The (010) surface of TaNbP2 [Cm] (8.3 Å film) was studied in HSE, where its computed electronic band gap equals 0.00 eV.

RbTlI3Br [I4mm] was studied in HSE, where its computed electronic band gap equals 2.69 eV.

Within HSE, NdAgTe2 [P21212] (remark: 4f levels left out) is found to have a computed electronic band gap of 1.20 eV.

Within HSE, rhombohedral BaCN2 [R-3m, No. 166] is found to have a computed electronic band gap of 4.01 eV.

Within r²SCAN, tetragonal BaZn2Si2 [I4/mmm, No. 139] (at the lattice parameters of BaMg2Si2) is found to have a computed electronic band gap of 0.00 eV.

tetragonal Pt4Be3 [I4/mmm, No. 139] was studied in r²SCAN, where its computed electronic band gap equals 0.00 eV.

tetragonal AlB2N3 [I-4m2, No. 119] (+0.8% isotropic strain within the (001) plane) was studied in PBE0@PBE, where its computed electronic band gap equals 5.28 eV.

Within HSEsol, trigonal MgCdSe2 [P3m1, No. 156] is found to have a computed electronic band gap of 2.27 eV.

Within HSE06+D3, monoclinic Hf5Se2S13 [P2_1/m, No. 11] is found to have a computed electronic band gap of 1.79 eV.

Within HSE, Cs2RbBiF6 [P21/c] is found to have a computed electronic band gap of 6.38 eV.

Within rev-vdW-DF2, a two-dimensional structure of rucklidgeite (PbBi2Te4) (1 ML) is found to have a computed electronic band gap of 1.02 eV. When PbBi2Te4 (R-3m) is measured, the band gap is 0.23 eV (an indirect gap, at 17 K, by angle-resolved photoemission, on a single crystal).

trigonal Ba2As [P-3m1, No. 164] was studied in r²SCAN, where its computed electronic band gap equals 0.00 eV.

monoclinic NbW2Al8 [C2/m, No. 12] was studied in GGA-PBE, where its computed electronic band gap equals 0.00 eV.

Within HSE, monoclinic NaInSi2O6 [C2/c, No. 15] is found to have a computed electronic band gap of 5.58 eV.

orthorhombic SrLu2O4 [Cmcm, No. 63] was studied in HSE, where its computed electronic band gap equals 4.73 eV.

Within DD-r2SCANH with spin-orbit coupling, monoclinic PbGeS3 [P2_1, No. 4] is found to have a computed electronic band gap of 2.91 eV. In the lab, PbGeS3 (monoclinic, P21/c) shows a band gap of 2.4 eV.

Within HSE06@PBE, CdPbS2 [P-4m2] (on the lattice of CdHgS2) is found to have a computed electronic band gap of 1.15 eV.

Within HSE, rhombohedral Pb3CdCl8 [R-3m, No. 166] is found to have a computed electronic band gap of 3.80 eV.

Within HSEsol, HgZnSTe [R3m] is found to have a computed electronic band gap of 0.47 eV.

Within GW (G0W0@PBEsol), tetragonal Ti2Pt2SiGe [P-4m2, No. 115] (ε = -3.6% along [100], all other strain components zero) is found to have a computed electronic band gap of 1.11 eV.

Within GGA-PBEsol, β-cristobalite SiO2 [I-42d, No. 122] ((001)-plane biaxial strain: +2.25%, cell clamped out of plane) is found to have a computed electronic band gap of 5.71 eV. Experiment gives unstrained SiO2 (amorphous, fused silica) a band gap of 9.0 eV (298 K).

hexagonal MgGa2Bi2Se [P6_3/mmc, No. 194] was studied in HSE, where its computed electronic band gap equals 0.00 eV.

tetragonal GaBP2 [P-4m2, No. 115] was studied in GW (G0W0@PBE), where its computed electronic band gap equals 1.00 eV.

L12 Ni3Ge [Pm-3m] (+2.4% uniaxial strain along [111], other dimensions held) was studied in GGA-PBEsol, where its computed electronic band gap equals 0.00 eV.

Within revTPSS, tetragonal VSiO4 [I4_1md, No. 109] is found to have a computed electronic band gap of 0.84 eV.

B1 TiC (-0.8% isotropic strain within the (001) plane) was studied in optB88-vdW, where its computed electronic band gap equals 0.00 eV.

Within HSE, LiCo(CN2)2 [Pnnm] is found to have a computed electronic band gap of 2.57 eV.

Within DD-r2SCANH with spin-orbit coupling, tetragonal Na2CdO2 [I4/mmm, No. 139] is found to have a computed electronic band gap of 3.89 eV.

Within GGA-PBEsol, hexagonal LaScO3 [P-6m2, No. 187] is found to have a computed electronic band gap of 1.47 eV. As measured, LaScO3 (Pnma) has a band gap of 6.0 eV (onset of optical conductivity).

trigonal CdZnSSe [P3m1, No. 156] (ε = +3.6% along [0001], all other strain components zero) was studied in HSEsol, where its computed electronic band gap equals 1.37 eV. When Cd0.5Zn0.5S0.5Se0.5 (wurtzite, P63mc) is measured, the band gap is 2.43 eV (film, 300 K, optical transmission).

orthorhombic LiZn2ReN4 [Pmn2_1, No. 31] was studied in GGA-PBE, where its computed electronic band gap equals 1.91 eV.

CsInTe2 [I4/mcm] was studied in HSE, where its computed electronic band gap equals 1.93 eV. Experimentally, it has a band gap of 2.16 eV.